Crystal  Space group  Case  expt.  Method  Remark  Result
Sr3SbN  P63/mmc  holes  -  HSE06+SOC  -  highest power factor normalised by the relaxation time at 300 K 2.2 ×10¹⁰ W/(m K² s); highest power factor normalised by the relaxation time at 600 K 7.3 ×10¹⁰ W/(m K² s); highest power factor normalised by the relaxation time at 900 K 14 ×10¹⁰ W/(m K² s)
BaCo2O7Si2  #15  -  -  r2SCAN+U  -  shortest Si–O bond length 1.61 Å; shortest Co–O bond length 1.97 Å; shortest Ba–O bond length 2.69 Å
B4HfTi  #47  -  -  PBEsol  -  volume per atom 9.1 Å^3/atom
Ti2Nb4CN5  P3m1  -  -  PBEsol  -  mean density of states in a window of roughly ±0.4 eV centred on EF 0.464 states/eV per atom; near-EF spin polarization 4.81 %; highest spin magnetic moment among all atomic sites 0.259 μB
xenotime thulium phosphate  -  -  volume 11.62 Å³/atom (diffraction)  vdW-DF-cx  -  volume per atom 11.5 Å^3/atom
Al2GaIn4N7  #8  neutral vacancy on the indium sublattice (site 4 of 4), 28-atom supercell, referenced to the pure elements  -  SevenNet-l3i5 (machine-learned potential)  -  ΔEf 6.02 eV
LiCeClF4  C2/m  -  -  r2SCAN  -  formation energy per atom -3.44 eV atom⁻¹
P6/mmm LaGa2(10-12) on Fm-3m LiF(100)  -  -  -  r2SCAN+rVV10  this method failed a lab check: work of separation  work of separation per unit area 0.454 J m⁻²
BaSn2Sr3  #26  electron transport  -  r2SCAN+SOC  The undoped crystal's own electrons and holes change the coefficient by 10 μV/K or more up to 10¹⁸ per cm³ at 600 K and up to 10¹⁹ at 900 K, and the second set's often at heavier doping and lower temperature too. Those values hang on the gap, and on giving electrons and holes the same relaxation time. r2SCAN usually makes a gap too narrow  (PF/τ)_max (300 K, abs(S) ≥ 100 μV/K) 2.7 ×10¹⁰ W/(m K² s); (PF/τ)_max (600 K, abs(S) ≥ 100 μV/K) 11 ×10¹⁰ W/(m K² s)
BaCaMgSbP  Cmc21  -  -  r2SCAN+rVV10 and r2SCAN  -  maximum longitudinal piezoelectric coefficient e33* 0.61 C/m2; largest longitudinal piezoelectric modulus d 15.9 pC/N; largest shear piezoelectric modulus d 34.5 pC/N; hydrostatic d coefficient magnitude 4.4 pC/N; largest longitudinal open-circuit electric field per unit uniaxial stress 103 mV m/N; largest squared electromechanical coupling coefficient for thickness vibration 4.2 %
Ac2Cs2Se6Zr  #12  actinium-site thulium  -  r2SCAN+rVV10 with HSE06 band edges  -  luminescence band width at 300 K for capture of an electron by the defect with charge +1 0.53 eV
GaO  P41212  (001) surface, 6.7 Å film  -  r2SCAN  -  surface energy per unit area 1.72 J m⁻²
Ca2Ir2Ni  Immm  -  -  r2SCAN  -  unit-cell edge length a 4.377 Å; b-axis length 4.985 Å; lattice parameter c 9.052 Å; ρ 8.799 g cm⁻³; mean NN distance 2.706 Å; minimum interatomic distance 2.456 Å
CuGe2La2Pd  #187  external pressure of 1.5 GPa  -  HSE06  -  min. optical phonon freq. at Γ (imag. as negative) 28.25 cm⁻¹
Ba2PdF6  Cmce  holes  -  HSE06+SOC  The holes are so heavy that they may hop rather than move in bands, which the calculation assumes  absolute Seebeck coefficient S(T = 600 K) at doping level N = 1e+18 cm⁻³ 806 μV/K; absolute Seebeck coefficient S(T = 600 K) at doping level N = 1e+19 cm⁻³ 608 μV/K; absolute Seebeck coefficient S(T = 600 K) at doping level N = 1e+20 cm⁻³ 409 μV/K; absolute Seebeck coefficient S(T = 600 K) at doping level N = 1e+21 cm⁻³ 204 μV/K
Au2SbS2  C2/m  -  -  r2SCAN+rVV10  -  band gap pressure coefficient -137 meV/GPa; calculated V(dE_g/dV) 4.13 eV; calculated slope of the minimum direct gap vs. ln(V/V0) 2.72 eV; bulk modulus (K) 30.1 GPa
Rh6IrPd  P4/mmm  -  -  r2SCAN  -  volume per atom 13.9 Å^3/atom
B2Co2Mg  #139  magnesium-site lithium, 1/5 substitution  -  r2SCAN  -  unit-cell edge length a 3.428 Å; lattice parameter c 8.108 Å; ⟨d⟩ from the doped site to its 16 NNs 2.626 Å; per-atom volume change ΔV/V0 -0.832 %
Hf3N2O3  #8  vacancy on the nitrogen sublattice, at (0.82, 0, 0.06), Wyckoff 2a  -  DD-RSH-CAM  further charges may be stable  (0/−1) CTL above the VBM 4.76 eV; (0/−1) CTL below the CBM 0.60 eV
Cu2Ga3Zr2  #63  -  -  r2SCAN  -  average Bader volume of Zr 15.4 Å³; average Bader volume of Cu 14.3 Å³; average Bader volume of Ga 18.2 Å³
AsFGaLa  #129  -  -  PBEsol  -  volume per atom 19.9 Å^3/atom
hafnon (hafnium silicate)  -  (110) face, film thickness 4.6 Å  bulk HfSiO4 (amorphous): band gap 6.0 eV  PBEsol  -  calculated band gap 4.04 eV
Li3PaSe6Sn2  #12  -  -  r2SCAN  -  formation energy per atom -1.14 eV atom⁻¹
CoNbTa  #125  2:2 superlattice  -  r2SCAN+rVV10  -  mean density of states in a window of roughly ±0.4 eV centred on EF 0.898 states/eV per atom
CGaMn2Ni  #123  -  -  r2SCAN  -  maximum spin moment within an atomic sphere 2.73 μB; total energy of the lowest non-AM ordering minus that of the lowest AM ordering -142 meV per magnetic atom
Co2Ga8Ni  #65  -  -  r2SCAN  -  number of 4p electrons per gallium atom in filled states 2.1; mean energy of the filled gallium 4p states measured from the Fermi level -4.04 eV
VSe (vanadium monoselenide)  #194  uniaxial strain ∥ [1-100]: +2.4%  -  HSE06  not the ground state; doubtful  calculated band gap 1.11 eV
Ca2Rh2Sn  #127  -  -  r2SCAN  -  DOS(EF) (with SOC) 0.67 per eV per atom
HgLiRbTe2  #67  -  -  rev-vdW-DF2  -  formation energy per atom -0.75 eV atom⁻¹
LiHoSe2  R-3m  -  -  r2SCAN  -  specific heat at constant volume at 298 K 0.290 J/(g K)
AgInTe2  P-4m2  temperature: 300  -  Boltzmann equation in PET-MAD, on a structure that the potential relaxed and DFT didn't  -  mean relative phonon linewidth at 300 K (BTE, machine-learning potential) 5.06 %; wave-like tunneling fraction of κL at 300 K from the Boltzmann transport equation with a machine learning potential 3.16 %; fraction of the scattering of heat-carrying phonons arising from four-phonon (4ph) processes at 300 K in a Boltzmann transport calculation with a machine learning interatomic potential (MLIP) 28.7 %; phonon MFP at 50% of cumulative κL at 300 K from the Boltzmann transport equation with an MLIP 47.8 nm
Fe3Li3NiO8  #166  -  -  r2SCAN+U  -  lithium electric field gradient (Vzz) 0.047 ×10²¹ V/m²; asymmetry parameter of the electric field gradient at Li 0.81; absolute value of the nuclear quadrupole coupling constant of lithium 0.046 MHz; highest Li NQR frequency 0.025 MHz; nickel electric field gradient (Vzz) -1.50 ×10²¹ V/m²; asymmetry parameter of the electric field gradient at Ni 0.00